Simulation summary

At the PET-OMAD-S (machine-learned potential) level, the lead cadmium tin telluride PbCdSnTe₃ in P3m1, No. 156 (remark: without LO-TO splitting) shows a highest zone-center phonon frequency of 134 cm⁻¹.

According to vdW-DF-C09, intermetallic MgCdInBi in Pmmm, No. 47 (uniaxial strain ∥ [001]: -1.6%) (remark: doubtful: the differences between the cells may be largely numerical noise or rounding; without LO-TO splitting) has a highest zone-center phonon frequency of 185 cm⁻¹.

At the PET-OMAD-S (machine-learned potential) level, intermetallic Ni₂Ga₂Al in P3̄m1, No. 164 ((0001)-plane biaxial strain: +0.5%) (remark: without LO-TO splitting) shows a highest zone-center phonon frequency of 348 cm⁻¹.

According to r2SCAN, CaFe2O4-type SrIn₂O₄ (remark: without LO-TO splitting) has a highest zone-center phonon frequency of 604 cm⁻¹.

According to PBEsol, intermetallic La₂Ni₃Sn in P6̄m2, No. 187 (remark: without LO-TO splitting) has a highest zone-center phonon frequency of 259 cm⁻¹.

According to r2SCAN, the sodium tantalum oxide NaTaO₃ in R3c, No. 161 (remark: without LO-TO splitting) has a highest zone-center phonon frequency of 954 cm⁻¹.

According to HSE06, the lanthanum aluminum nitride LaAlN₂ in I4̄2d, No. 122 (remark: without LO-TO splitting) has a highest zone-center phonon frequency of 695 cm⁻¹.

At the PBEsol level, ZnGaAlS₂O₂ in C2, No. 5 ((001)-plane biaxial strain: +2%) (remark: without LO-TO splitting) shows a highest zone-center phonon frequency of 666 cm⁻¹.

At the HSE06 level, L12 PtNi3 in Pm-3m (+1.5% biaxial strain in the (001) plane) (remark: without LO-TO splitting) shows a highest zone-center phonon frequency of 237 cm⁻¹.

At the r2SCAN+rVV10 level, Rb2Ba6Sb5HO in I4/mcm (remark: without LO-TO splitting) shows a highest zone-center phonon frequency of 954 cm⁻¹.

At the r2SCAN level, Sr₂Zn₂OSe₂F₂ in I4/mmm, No. 139 (remark: without LO-TO splitting) shows a highest zone-center phonon frequency of 418 cm⁻¹.

According to PBEsol, the rubidium lead thallium bromide RbPbTlBr₆ in P312, No. 149 (biaxially strained by +1.5% in the (112̄0) plane, cell otherwise fixed) (remark: without LO-TO splitting) has a highest zone-center phonon frequency of 142 cm⁻¹.

In the lab, unstrained CaO (Fm-3m) shows a highest zone-centre phonon of 295 cm⁻¹ (infrared dielectric response). According to PBEsol, lime (CaO) (uniaxial strain ∥ [110]: +3%) (remark: without LO-TO splitting) has a highest zone-center phonon frequency of 293 cm⁻¹.

At the HSE06 level, InTa(CN₂)F₄ in I4̄m2, No. 119 (remark: without LO-TO splitting) shows a highest zone-center phonon frequency of 2095 cm⁻¹.

As measured, HgS (F-43m) has a highest zone-centre phonon of 177 cm⁻¹ (film, optical spectra). According to rev-vdW-DF2, β-HgS (remark: without LO-TO splitting) has a highest zone-center phonon frequency of 163 cm⁻¹.

At the r2SCAN+U level, the chromium molybdenum fluoride CrMoF₆ in R3̄, No. 148 (remark: without LO-TO splitting) shows a highest zone-center phonon frequency of 629 cm⁻¹.